First-principles data

At the r2SCAN+rVV10 level, Na5AgAs2 in P63/mmc (remark: elastically unstable) shows a second-order elastic constant C11 of 53.2 GPa, a second-order elastic constant C12 of 19.7 GPa, a second-order elastic constant C13 of 7.2 GPa, a second-order elastic constant C33 of 76.4 GPa and a second-order elastic constant C44 of -5.5 GPa.
According to DFT-HSE06, In substituting for Zn (next to 4 Se) in HgZn3Se2Te2 in P3m1 (1 in 12) (remark: doubtful: it includes the strain energy of another functional's geometry) has a substitutional energy of 1.2 eV.
According to PET-OMat-S (machine-learned potential), ordered GaP0.25As0.5Sb0.25 in R3m has a Voigt–Reuss–Hill shear modulus of 35.31 GPa, an E_VRH of 87.46 GPa, an elastic tensor component C11 of 106.5 GPa, an elastic tensor component C12 of 30.95 GPa, an elastic tensor component C13 of 27.58 GPa and an elastic tensor component C33 of 116.5 GPa.
At the DFT-r2SCAN level, CaCuSn2 in P21/m shows a reflectivity at 450 nm of 50 %, a reflectivity at 550 nm of 52 %, a reflectivity at 633 nm of 52 % and a reflectivity at 650 nm of 52 %.
At the DFT-r2SCAN level, a (103)-oriented NiAg2Ba2O2Se2 surface in I4/mmm (half a layer of OSe2 termination above BaAg) shows a perpendicular relaxation of the outermost oxygen atoms away from the slab's central plane of -0.51 Å.
At the DFT-r2SCAN level, Ra2NiN2 in I4/mmm shows an average Bader volume of Ra of 29.9 Å3, an average Bader volume of Ni of 19.9 Å3 and an average Bader volume of N of 18.2 Å3.
At the r2SCAN with HSE06 band edges level, hydrogen in an interstitial position (H_{i}) in CdAg2O4 in I41/a (chemical potentials set by the host's decomposition products) (remark: further charges may be stable) shows a defect formation energy at mid-gap of 0.29 eV.
According to DFT-PBEsol, GaRbGeCl6 in P312 has a K_0 of 17 GPa.
At the r2SCAN with HSE06 band edges level, Ga3Ti deposited on a-Al2O3 (remark: a learned potential made the glass; doubtful) shows a p-type Schottky barrier height of 4.264 eV.
At the DFT-r2SCAN level, AlInZn3O6 in R3m shows an avg. on-site spring constant k of Zn of 178 N/m, an avg. on-site spring constant k of In of 284 N/m, an avg. on-site spring constant k of Al of 319 N/m and an avg. on-site spring constant k of O of 218 N/m.
At the DFT-r2SCAN level, rock-salt CaO in Fm-3m (+5.4% shear strain between [110] and [001]) (remark: without LO-TO splitting) shows a top zone-centre optical mode of 285 cm⁻¹. When unstrained CaO (Fm-3m) is measured, the highest zone-centre phonon is 295 cm⁻¹ (infrared dielectric response).
According to GW (G0W0@HSE06), TaLaBa2O6 in C2/m (under biaxial strain of -1% in the (001) plane) has a calculated band gap E_g of 5.5 eV.
At the DFT-r2SCAN level, Ag2AuTe3 in Immm shows a density of states at the Fermi level with spin-orbit coupling of 0.47 per eV per atom.
According to r2SCAN+rVV10, SnHgRb2Se4 in I-42m has a second-order elastic constant C11 of 42.5 GPa, a second-order elastic constant C12 of 12.8 GPa, a second-order elastic constant C13 of 11.2 GPa, a second-order elastic constant C33 of 68.0 GPa, a second-order elastic constant C44 of 11.6 GPa and a second-order elastic constant C66 of 10.6 GPa.
At the DFT-r2SCAN level, ZnIr3La2As4 in P-4m2 shows a magnitude of the Zn quadrupole coupling constant of 4.36 MHz and a highest NQR transition frequency for Zn of 1.31 MHz.
According to DFT-r2SCAN, MnCr2V3 in P4/mmm has a Curie temperature of 1700 K, a mean-field estimate of the ordering temperature of 2480 K, a paramagnetic Curie–Weiss temperature of -4830 K and a magnon band width of 821 meV.
At the DFT-r2SCAN level, a (01-1)-oriented Pd2BiO4 surface in P-1 (O termination above O and Bi and, on the other side, O termination above O and 3 Pd) shows a mean surface energy γ of 1.23 J/m^2 and an isotropic part of the mean tensile surface stress of 0.9 N/m.
According to DFT-r2SCAN, K6O5AsCl in F-43m has an average volume per atom of 23 Å3/atom.
At the DFT-r2SCAN level, YLu7O12 in I212121 (evaluated at temperature T = 300 K) shows a κ_L ∥ a (within one 100 nm grain) of 5.0 W/mK, a κ_L along b in a single 100 nm grain of 5.2 W/mK and an intragrain lattice thermal conductivity along c for a grain size of 100 nm of 5.1 W/mK.
According to DFT-r2SCAN, Ti3V3Pt2 in R32 has a magnitude of the V quadrupole coupling constant of 3.08 MHz and a highest NQR transition frequency for V of 0.659 MHz.
According to DFT-r2SCAN, CdCu2O4 in I41/a has an energy separation ΔE to the next valence band of 0.23 eV.
At the r2SCAN+rVV10 level, Cd3RbCl7 in C2/m shows an average volume per atom of 25 Å3/atom.
At the DFT-r2SCAN level, BaInBF6 in P1 shows a number of 5p electrons per barium atom in filled states of 5.9, a barycentre of the filled part of the Ba 5p band referenced to the valence band edge E_v of -11.49 eV, a number of 5s electrons per indium atom in filled states of 1.8, a barycentre of the filled part of the In 5s band referenced to the valence band edge E_v of -1.18 eV, a number of 5p electrons per indium atom in filled states of 0.5 and a barycentre of the filled part of the In 5p band referenced to the valence band edge E_v of -3.00 eV.
According to DFT-r2SCAN, In3CuSc2 in Pmm2 has a second-order elastic constant C11 of 114 GPa, a second-order elastic constant C12 of 46.1 GPa, a second-order elastic constant C13 of 43.0 GPa, a second-order elastic constant C22 of 140 GPa, a second-order elastic constant C23 of 67.4 GPa and a second-order elastic constant C33 of 141 GPa.
According to r2SCAN with HSE06 band edges, hydrogen in an interstitial position (H_{i}) in beta-gallia in C2/m (at the allowed chemical potentials that minimize its formation energy) has a defect formation energy at mid-gap of -0.09 eV.
At the DFT-r2SCAN level, ordered In0.4Al0.6N in R-3m (at 7.5 gigapascals) (remark: without LO-TO splitting) shows a top zone-centre optical mode of 774 cm⁻¹.
According to DFT-r2SCAN, ordered SrCu2Sb0.5As1.5 in P-4m2 has a λ at the reflectance dip of 620 nm and a dip reflectivity R_dip of 28 %.
According to PET-OMat-S+D3(BJ) (machine-learned potential), ordered Cd0.25Hg0.25Zn0.5S in P-42m has an average volume per atom of 22 Å3/atom.
At the LDA+U level, USr2P2O10 in C2/m (remark: doubtful) shows an average electron effective mass of 8.08 m_e.
At the rVV10 level, C10F22 in P-1 shows a crystallographic density D_x of 2.521 g/cm3, an avg. NN distance r_NN of 1.362 Å, a cell parameter along the c axis of 14.47 Å and a first-shell ⟨d⟩ at the F site of 1.362 Å.
At the MACE-MPA-0 (machine-learned potential) level, GaCaN in P4/nmm shows a formation energy of -0.8 eV/atom.
At the DFT-r2SCAN level, Ba2BO3Br in P-3m1 (evaluated at temperature T = 600 K) shows a phononic part of the thermal conductivity of 0.99 W/mK, a κ_L (isotopically pure) of 1.0 W/mK, a lattice thermal conductivity including grain-boundary scattering (100 nm grains) of 0.84 W/mK, a lattice thermal diffusivity of 0.55 mm²/s, a constant-volume heat capacity of 1.79 MJ/(m³ K) and a heat-capacity-weighted phonon–phonon linewidth in per cent of frequency of 6.7.